Calculated properties

r2SCAN, against HSE06's band edges run on ZrWTeO₈ (space group C2), K in an interstitial position (Kᵢ) finished: defect's donor level, below the conduction-band bottom = 1.06 eV, defect's acceptor level, above the valence-band top = 3.27 eV, defect's deepest level, from the nearer band edge = 1.06 eV
r2SCAN+rVV10 run on Yb(IO₃)₃·2H₂O (space group P1̄) finished: magnetisation = 0.051 T
r2SCAN+rVV10 run on C₁₉H₁₁NO₃ (space group P1̄) finished: energy above hull = 221 meV/atom, cohesive energy = 5.58 eV/atom, density = 1.55 g/cm³
r2SCAN+rVV10 run on PbBi4S7 (space group Cm), neutral S vacancy, S-rich finished: defect formation energy = 1.77 eV
DFT (r2SCAN) run on Mg2Zn2SnGeO8 (space group C2/m) finished: mean electron mass = 0.28 m_e
DFT (PBEsol) run on InGa₂Al₂B₃P₈ (space group P2) finished: mean electron mass = 0.38 m_e
r2SCAN+SOC run on MgCdGe₂P₄ (space group I4̄) finished: undoped Seebeck coefficient with scattering by density of states (900 K) = 93 μV/K
DFT (r2SCAN) run on Ni3TeO6 (space group R3) finished: energy of formation = -1.20 eV/atom; vs experimental value: formation enthalpy = -1265 kJ/mol (powder, 298 K, transpiration vapour pressure)